At the r2SCAN+rVV10 level, Na6LiSc14As7S14 [P-3] shows a bulk modulus B of 66 GPa.
According to DFT-HSE06, CoAu2AlO4 [P-3m1] has a calculated direct band gap of 2.44 eV and a calculated energy gap including spin-orbit interaction of 1.53 eV.
At the HSE06 with spin–orbit coupling level, p-type transport in triclinic Bi$_4$Ta$_2$O$_{11}$ [P-1] shows a Seebeck coefficient at 300 K and a carrier concentration of 1e+18 cm⁻³ of 708 μV K⁻¹, a Seebeck coefficient at 300 K and a carrier concentration of 1e+19 cm⁻³ of 510 μV K⁻¹, a Seebeck coefficient at 300 K and a carrier concentration of 1e+20 cm⁻³ of 311 μV K⁻¹ and a Seebeck coefficient at 300 K and a carrier concentration of 1e+21 cm⁻³ of 110 μV K⁻¹.
According to DFT-r2SCAN, tetragonal HfTi$_2$Pt$_9$ [P4/mmm] has a mean net atomic charge of Hf from Bader analysis of 2.00 e, a mean net atomic charge of Ti from Bader analysis of 1.70 e and a mean net atomic charge of Pt from Bader analysis of -0.60 e.
According to DFT-HSE06, tetragonal Bi$_9$VO$_{16}$ [P4/n] has a calculated direct band gap of 3.84 eV and a calculated energy gap including spin-orbit interaction of 3.41 eV.
At the DFT-r2SCAN level, hexagonal Ti$_4$CuInN$_2$ [P-6m2] shows a Ti 3d partial density of states at the Fermi level per eV per Ti atom of 0.86, a Cu 3d partial density of states at the Fermi level per eV per Cu atom of 0.21, an In 5s partial density of states at the Fermi level per eV per In atom of 0.014, an In 5p partial density of states at the Fermi level per eV per In atom of 0.12 and a N 2p partial density of states at the Fermi level per eV per N atom of 0.058.
According to DFT-r2SCAN, F on O's site next to interstitial N in monoclinic HfO2 [P21/c] (remark: F_O–N_i can rearrange into a lower defect) has a (3+/4+) thermodynamic transition level above the valence band edge of 0.08 eV, a (2+/3+) thermodynamic transition level above the valence band edge of 1.06 eV and a (0/2+) thermodynamic transition level above the valence band edge of 1.43 eV.
At the r2SCAN shifted to the HSE06 gap level, orthorhombic Zn$_4$MnSe$_4$S [Imm2] shows a n$_a$(589 nm) of 2.58, a refractive index n$_b$ at 589 nm of 2.55 and a refractive index along the c axis at 589 nm of 2.57.
At the HISS level, rhombohedral Cd$_3$HgSb$_4$P$_4$ [R3m] shows a calculated VBM–CBM gap of 0.00 eV.
At the SevenNet-l3i5 (machine-learned potential) level, a neutral phosphorus-on-palladium antisite defect (P$_{Pd}$) (4-fold site) in monoclinic La$_2$Pd$_4$P$_3$ [C2] (36-atom cell, from the pure elements) shows a formation enthalpy of 1.32 eV.
According to r2SCAN+rVV10 with HSE06 band edges, orthorhombic MoO$_3$ (100) on top of cubic ZnS (110) has a VBO (MoO$_3$ − ZnS) of -2.38 eV and a CBO (MoO$_3$ − ZnS) of -2.58 eV.
According to DFT-r2SCAN, rhombohedral BiMg$_2$MnO$_6$ [R3] has a saturation magnetisation μ_0M_s of 0.21 T.
According to r2SCAN+rVV10, amorphous Si37N34H29 at 2.327 g/cm³ (remark: a learned potential made the glass) has a Young's modulus of elasticity of 107 GPa, a mean bond length of 1.783 Å, a formation energy of -0.619 eV atom⁻¹ and a pressure P of 1.6 GPa.
At the r2SCAN+rVV10 level, amorphous Si$_{0.6}$Al$_{0.4}$O$_{1.075}$N$_{0.483}$ (remark: a learned potential made the glass; this method failed its lab check; its conductivities tend to be low) shows a thermal conductivity (Allen-Feldman, 300 K) of 1.21 W m⁻¹ K⁻¹ and a thermal diffusivity κ/(ρc) at 300 K of 0.573 mm²/s.
At the r2SCAN+rVV10 shifted to the HSE06 gap level, La2MgS4 [Pnma] shows a direct optical absorption onset E$_{onset}$ at 1 μm⁻¹ of 3.88 eV, a calculated blueshift of the absorption onset from the bandgap of 0.17 eV, a direct optical absorption onset E$_{onset}$ at 10 μm⁻¹ of 4.24 eV, an α at 589 nm (direct transitions only) of 0.00 per μm and a η$_{max}$ of an ideal 0.5 μm thick solar cell (direct transitions only) of 0.2 %.
At the SevenNet-l3i5 (machine-learned potential) level, trigonal Mn$_4$Ga$_2$GeC [P-3m1] (remark: without LO-TO splitting) shows a highest-frequency Γ mode without LO–TO splitting of 539 cm⁻¹.
At the DFT-r2SCAN level, SrCaMo2O8 [I-4m2] shows an elastic stiffness constant C$_{11}$ of 138 GPa, an elastic stiffness constant C$_{12}$ of 27.4 GPa, an elastic stiffness constant C$_{13}$ of 41.6 GPa, an elastic stiffness constant C$_{33}$ of 155 GPa, an elastic stiffness constant C$_{44}$ of 24.9 GPa and an elastic stiffness constant C$_{66}$ of 6.9 GPa.
At the DFT-r2SCAN level, hexagonal Zr$_2$Ni$_3$Si [P6$_3$/mmc] shows a real permittivity ε′ at 633 nm of 0.23 and a dielectric loss factor ε″ at 633 nm wavelength of 28.
According to r2SCAN with spin–orbit coupling, monoclinic CoSbP [P2$_1$/c] (remark: The undoped crystal's own electrons and holes change the coefficient by 10 μV/K or more up to 10¹⁸ per cm³ at 300 K, up to 10¹⁹ at 600 K and up to 10²⁰ at 900 K, and the second set's often at heavier doping and lower temperature too. Those values hang on the gap, and on giving electrons and holes the same relaxation time. r2SCAN usually makes a gap too narrow. HSE06 gives these bands a gap of 0.28 eV) has an intrinsic conductivity per unit relaxation time (σ/τ) along the best-conducting principal axis at T = 300 K of 0.11 ×10¹⁸ per Ω m s, an intrinsic conductivity per unit relaxation time (σ/τ) along the best-conducting principal axis at T = 600 K of 2.0 ×10¹⁸ per Ω m s, an intrinsic conductivity per unit relaxation time (σ/τ) along the best-conducting principal axis at T = 900 K of 7.0 ×10¹⁸ per Ω m s, a relaxation-time-normalized conductivity at 300 K (undoped, second-highest principal value) of 0.043 ×10¹⁸ per Ω m s, a relaxation-time-normalized conductivity at 600 K (undoped, second-highest principal value) of 0.91 ×10¹⁸ per Ω m s and a relaxation-time-normalized conductivity at 900 K (undoped, second-highest principal value) of 3.4 ×10¹⁸ per Ω m s.
According to DFT-r2SCAN, trigonal ZrTa$_2$ [P-3m1] has a net magnetic moment μ of 0.00 μB/atom.
At the r2SCAN with spin–orbit coupling level, tetragonal Co$_2$NiPdN [P4/mmm] shows a spin magnetization of 0.98 T.
At the r2SCAN+rVV10 level, monoclinic SbTeSe$_4$ [P2/m] shows a 5s orbital population per Sb atom (occupied states) of 1.8, an occupied Sb 5s band center relative to the Fermi level of -9.14 eV, a 5p orbital population per Sb atom (occupied states) of 2.5, a 5s orbital population per Te atom (occupied states) of 2.0, an occupied Te 5s band center relative to the Fermi level of -11.76 eV and a 5p orbital population per Te atom (occupied states) of 3.2.
At the DFT-r2SCAN level, tetragonal ScMgPd [I4mm] shows an average Bader volume of Sc of 12.9 Å³, an average Bader volume of Mg of 8.5 Å³ and an average Bader volume of Pd of 35.5 Å³.
At the r2SCAN with spin–orbit coupling level, p-type transport in rhombohedral Zn$_2$TeSe [R3m] (remark: The undoped crystal's own electrons and holes change the coefficient by 10 μV/K or more up to 10¹⁸ per cm³ at 900 K, and the second set's often at heavier doping and lower temperature too. Those values hang on the gap, and on giving electrons and holes the same relaxation time. r2SCAN usually makes a gap too narrow. HSE06 gives these bands a gap of 1.26 eV) shows a maximum power factor per unit relaxation time (PF/τ) at 300 K of 3.3 ×10¹⁰ W/(m K² s), a maximum power factor per unit relaxation time (PF/τ) at 600 K of 11 ×10¹⁰ W/(m K² s) and a maximum power factor per unit relaxation time (PF/τ) at 900 K of 20 ×10¹⁰ W/(m K² s).
According to r2SCAN+rVV10, monoclinic AgNpBr$_5$ [C2/c] has a minimum silver–bromine bond distance d$_{min}$ of 2.61 Å and a minimum neptunium–bromine bond distance d$_{min}$ of 2.71 Å.
According to r2SCAN shifted to the HSE06 gap, monoclinic Sr$_2$Cu$_2$S$_3$ [C2/m] has a calculated blueshift of the absorption onset from the bandgap of 0.53 eV, a direct optical absorption onset E$_{onset}$ at 10 μm⁻¹ of 3.00 eV, an α at 589 nm (direct transitions only) of 0.00 per μm and a η$_{max}$ of an ideal 0.5 μm thick solar cell (direct transitions only) of 10.7 %.
According to DFT-r2SCAN, CaCu2O4 [Pmna] has a mass-specific isochoric heat capacity at 298 K of 0.567 J g⁻¹ K⁻¹.
According to r2SCAN+rVV10, ZnInAlTe2Se2 [P1] (at 600 K) has a grain-interior phonon thermal conductivity parallel to a at 100 nm grain size of 1.6 W m⁻¹ K⁻¹, a κ$_L$ ∥ b (within one 100 nm grain) of 1.8 W m⁻¹ K⁻¹ and an intragrain lattice thermal conductivity along c for a grain size of 100 nm of 1.7 W m⁻¹ K⁻¹.
At the DFT-HSE06 level, orthorhombic Ba$_5$Mg [Cmmm] (remark: without LO-TO splitting) shows a highest-frequency Γ mode without LO–TO splitting of 121 cm⁻¹.
According to r2SCAN+rVV10, orthorhombic Ba$_2$ZrSeS$_3$ [Immm] has an atomic volume of 28.9 A^3/atom.
According to DFT-r2SCAN, α-NiMoO4 [C2/m] has an atomic volume of 12.1 A^3/atom.
According to r2SCAN+U, tetragonal Sr$_2$MnO$_4$ [I4/mmm] has a bulk modulus B of 138 GPa. In experiments on Sr2MnO4 (I4/mmm), the bulk modulus is 129 GPa (layered perovskite, quoted from earlier high-pressure experiment).